Compound, Space group, Case, Method, Remark, Result, lab value
Sr4PBiO, "I4mm, tetragonal", -, PBEsol, -, electron effective mass 0.22 m_e, -
N-terminated diamond(001)/IrGa interface, -, -, r2SCAN, -, interface energy 3.17 J/m², -
Hf2CrB2, "P4/mbm, tetragonal", -, r2SCAN, -, states at Fermi level with spin-orbit coupling 0.40 per eV per atom; cohesive energy with spin-orbit coupling 6.18 eV/atom, -
Sr3As4, "Fdd2, orthorhombic", -, r2SCAN, -, lattice thermal conductivity along a at 300 K by the Boltzmann equation in r2SCAN 1.73 W/(m K); lattice thermal conductivity along b at 300 K by the Boltzmann equation in r2SCAN 1.55 W/(m K); lattice thermal conductivity along c at 300 K by the Boltzmann equation in r2SCAN 1.62 W/(m K); free path beyond which half of the heat is carried at 300 K by the Boltzmann equation in r2SCAN 28.4 nm; mean lattice thermal conductivity with one isotope of each element at 300 K by the Boltzmann equation in r2SCAN 1.64 W/(m K); share of the heat-carrying phonons' scattering that is by four-phonon collisions at 300 K by the Boltzmann equation in r2SCAN 4.9 %, -
Li3TaO4, I-42m, on the lattice of Li3VO4, HSE06, -, lowest optical phonon at the zone centre (negative if imaginary) 257.6 cm⁻¹, -
YCuS2, "P212121, orthorhombic", electron transport, r2SCAN+SOC, -, highest power factor over relaxation time (300 K) 8.3 ×10¹⁰ W/(m K² s), -
K2Nb3Br9, "C2/m, monoclinic", -, r2SCAN+rVV10, -, formation energy -1.34 eV/atom, -
CaZnGa, "Pnma, orthorhombic", -, r2SCAN, -, interband ε2 (0.5 eV) 26; interband ε2 (0.75 eV) 27; interband ε2 (1 eV) 32; interband ε2 (1.25 eV) 21; interband ε2 (1.5 eV) 21; interband ε2 (2 eV) 26, -
C6H8Be2F6N4, C2/c, -, r2SCAN+rVV10 shifted to the HSE06 gap, -, refractive index at 589 nm (along b) 1.64; refractive index at 589 nm (at 37° from a) 1.64; refractive index at 589 nm (at 48° from c) 1.71, -
Sr4MgIn2, "R-3m, rhombohedral", -, r2SCAN, -, wavelength (dip in reflectance) 660 nm; reflectance (dip in reflectance) 46 %, -
SmScO3, Pnma, -, HSE06, 4f levels left out, calculated least direct gap 6.23 eV, "SmScO3 (Pnma): optical gap 5.55 eV (from extrapolating the direct absorption edge, at an unstated temperature, by spectroscopic ellipsometry, on a film)"
CaScO(BO3), "Pnma, orthorhombic", -, r2SCAN, -, electron mass (along b) 1.4 m_e; electron mass (along c) 7.7 m_e; electron mass (along a) 11 m_e, -
Cs2Cu2PaS4, "C2/m, monoclinic", -, r2SCAN+rVV10, -, formation energy -1.34 eV/atom, -
Y(CN2)F, "P21/m, monoclinic", at 600 K, r2SCAN, -, frequency below which heat is carried in 100 nm grains (50%) 89 cm-1; frequency below which heat is carried in 100 nm grains (90%) 257 cm-1, -
MgNi3O4, "P4/mmm, tetragonal", -, Boltzmann equation in the hybrid HSE06, -, "share of the lattice thermal conductivity that is tunnelling between modes at 300 K by the Boltzmann equation in HSE06 1.28 %; mean width of the phonons, as a share of their frequency, at 300 K by the Boltzmann equation in HSE06 1.34 %", -
Zr4Ir4Si3Ge, "Pm, monoclinic", -, LDA, -, density of states within about 0.4 eV of the Fermi level 0.544 states/eV per atom, -